Computed values

| Compound | Space group | System | Theory | Remark | Result | measured |
|---|---|---|---|---|---|---|
| ordered Hg0.5Zn0.5Se | Pna21 | - | r2SCAN+rVV10 | - | mh* along a 0.76 m₀; mh* along b 0.81 m₀; hole effective mass along [001] 1.2 m₀ | - |
| Rb3Ce2ThS6 | C2/m | - | r2SCAN+rVV10 | - | PDOS(EF) of cerium 5d orbitals per eV per atom of Ce 0.81; PDOS(EF) of cerium 4f orbitals per eV per atom of Ce 1.93; PDOS(EF) of thorium 6d orbitals per eV per atom of Th 0.80; PDOS(EF) of thorium 5f orbitals per eV per atom of Th 0.25; PDOS(EF) of sulfur 3p orbitals per eV per atom of S 0.046 | - |
| P63/mmc Ti(10-10) on I-42m V3S(100) | - | - | r2SCAN+rVV10 | - | ideal work of separation (W_sep) 4.19 J m-2; shortest interatomic distance across the interface 2.36 Å; ΔΦ (Ti relative to V3S) 0.44 eV | - |
| Zn2SbNi3O8 | R-3m | - | PET-OMat-S (machine-learned potential) | not the ground state | elastic stiffness coefficient c44 61.48 GPa; Voigt-Reuss-Hill Poisson ratio ν_VRH 0.316; polycrystalline P-wave velocity 6.232 km/s; aggregate shear-wave velocity VS 3.230 km/s; Debye temperature from elastic wave velocities 482.2 K | - |
| AgCu2PS4 | I-42m | Sr(Ag) defect | HSE06 | - | (+1/-1) transition level above the valence band 1.91 eV; (+1/-1) transition level below the conduction band 0.62 eV | - |
| Cs2CrBr2Cl4 | Fmmm | - | r2SCAN+U+rVV10 | - | shortest Cr–Cl bond length 2.34 Å; shortest Cr–Br bond length 2.49 Å; shortest Cs–Cl bond length 3.49 Å | - |
| HfTaNbIr | F-43m | - | r2SCAN | - | elastic tensor component C11 342 GPa; elastic tensor component C12 149 GPa; elastic tensor component C44 70.6 GPa | - |
| BiMnS2Br | C2/m | T/K = 300 | r2SCAN | - | κL along a in a single 100 nm grain 0.66 W m⁻¹ K⁻¹; single-grain lattice thermal conductivity κl (b axis, 100 nm grain) 1.5 W m⁻¹ K⁻¹; single-grain lattice thermal conductivity κl (c axis, 100 nm grain) 0.65 W m⁻¹ K⁻¹ | - |
| B2 AuZn | - | - | r2SCAN with the RPA's correction | - | RPA-corrected mean E_vac for a set of vacancies 0.57 eV | - |
| CaRh2B2 | Fddd | - | r2SCAN + SOC | The undoped crystal's own electrons and holes change the coefficient by 10 μV/K or more up to 10²¹ per cm³ at 300 K, up to 10²¹ at 600 K and up to 10²¹ at 900 K, and the second set's often at heavier doping and lower temperature too. Those values hang on the overlap, and on giving electrons and holes the same relaxation time. r2SCAN can close a real gap. HSE06 gives these bands no gap | Sc (undoped, 300 K) 32 μV/K; Sc (undoped, 600 K) 53 μV/K; Sc (undoped, 900 K) 62 μV/K | - |
| SrCaCuO3 | C2/m | - | r2SCAN+U | - | E_hull 9 meV per atom; theoretical density 4.93 g/cm³ | - |
| Ag2MgSnS4 | P-42m | V(Sn) defect, under the most favorable growth conditions for the defect | r2SCAN with HSE06 band edges | further charges may be stable | formation energy E_f of the defect with charge -4 for a Fermi level at the top of the valence band 10.13 eV | - |
| CeRh6Ge4 | P-6m2 | - | r2SCAN | - | 4s-projected electron count per Ge site in the occupied bands 1.3; mean energy of the filled germanium 4s states measured from the Fermi level -9.43 eV; 4p-projected electron count per Ge site in the occupied bands 2.6; mean energy of the filled germanium 4p states measured from the Fermi level -4.08 eV | - |
| ZnInGaTe2Se2 | C2 | - | r2SCAN and r2SCAN+rVV10 | signs depend on the cell's orientation | 63 component of the linear electro-optic tensor r -0.03 pm/V; 52 component of the linear electro-optic tensor r 0.00 pm/V | - |
| CdP2 | I4122 | - | r2SCAN+rVV10 | - | r2SCAN-BTE κl ∥ a at 300 K 4.54 W m⁻¹ K⁻¹; r2SCAN lattice thermal conductivity κL in the b direction at 300 K from the phonon Boltzmann equation 4.54 W m⁻¹ K⁻¹; r2SCAN BTE lattice thermal conductivity along c at 300 K 7.60 W m⁻¹ K⁻¹; thermal-conductivity-weighted median phonon mean free path at 300 K from r2SCAN BTE calculations 103.7 nm; isotope-pure κph at T = 300 K, averaged over directions (BTE, r2SCAN) 5.66 W m⁻¹ K⁻¹; four-phonon scattering fraction for heat-carrying modes at 300 K from the Boltzmann transport equation with r2SCAN 8.4 % | CdP2 (P43212): thermal conductivity = 15 W/(m K) (single crystal, 300 K) |
| Cu8GeS6 | Pmn21 | - | r2SCAN shifted to the HSE06 gap | - | refractive index n along [100] at λ = 589 nm 3.40; refractive index nb at 589 nm 3.27; refractive index for 589 nm light polarised parallel to the c-axis 3.41 | - |
| C5H4AgN5O4 | P21/c | - | r2SCAN+rVV10 | - | E_hull 412 meV per atom; E_coh 4.74 eV per atom; theoretical density 2.54 g/cm³ | - |
| Pbam PbZrO3(100) on Fd-3m MgAl2O4(110), fit 2 | - | - | r2SCAN+rVV10 | - | ideal work of separation (W_sep) 0.985 J m-2; shortest interatomic distance across the interface 1.77 Å; interface dipole -0.269 eV | - |
| NbOIBr2 | C2 | - | r2SCAN+rVV10 | - | formation energy per atom -1.45 eV per atom | - |
| RbPbGaF6 | P312 | - | HSE06 | - | computed E_gap 5.76 eV | - |
| Rh2O3(II)-type Ga2O3 | - | N(O) defect, Wyckoff position 8d at (0.15, 0.39, 0.4) | r2SCAN with HSE06 band edges | further charges may be stable | emission bandwidth at 300 K for hole capture by a center of charge -1 0.63 eV | - |
| ThAsTe | P4/nmm | - | r2SCAN+rVV10 | - | elastic tensor component C11 127 GPa; elastic tensor component C12 57.5 GPa; elastic tensor component C13 61.1 GPa; elastic tensor component C33 120 GPa; elastic tensor component C44 45.4 GPa; elastic tensor component C66 41.1 GPa | - |
| NiSc2O4 | Pnma | - | r2SCAN+U | the magnetic order is undecided | net magnetic moment μ 0.00 μB/atom | - |
| NiAuSn | Pnma | - | r2SCAN | - | formation energy per atom -0.15 eV per atom | - |
| YMn3Si2 | P6/mmm | - | r2SCAN | - | net magnetic moment μ 0.00 μB/atom | - |
| NaMnCl3 | R-3 | - | r2SCAN+U | - | average manganese spin moment with its induced spin polarisation included 5 μ_B | - |
| Ca5ScIn6 | Immm | - | r2SCAN | - | perceptual lightness L* 82; redness (a*) 0.00; b* (CIELAB color) 1; C* 1 | - |
| InGaAl5P7 | R3m | - | PBEsol | - | mean atomic volume 21.1 A^3/atom | - |
| CaB2C2 | I4/mcm | H(i) defect | HSE06 | - | (+1/0) donor level above the valence band 0.97 eV; (+1/0) donor level below the conduction band 0.03 eV | - |
| TiNi4Al5 | P4/mmm | (001) in-plane biaxial strain of +2% | PBEsol | - | mean density of states in a window of roughly ±0.2 eV centred on EF 0.499 states/eV per atom; ΔE vs. the undeformed cell 6.345 meV per atom; average in-plane stress (tensile positive) 3.990 GPa | - |
| IrSbTe | P213 | - | r2SCAN | - | E_hull 0.0 meV per atom; E_coh 4.46 eV per atom; theoretical density 10.94 g/cm³; DFT+SOC formation energy -0.459 eV per atom | density = 11.2 g/cm³ (pyrite type, 298 K, ordered, X-ray density) |
| FeNi4GeTe2 | R3m | - | r2SCAN | the magnetic order is undecided | maximum local moment m_max 2.58 μ_B; saturation magnetization 0.00 T; modulus of the electron spin polarization P(EF) 0.00 %; ferromagnetic stabilization energy relative to the lowest competing magnetic order -2.6 meV per magnetic atom | - |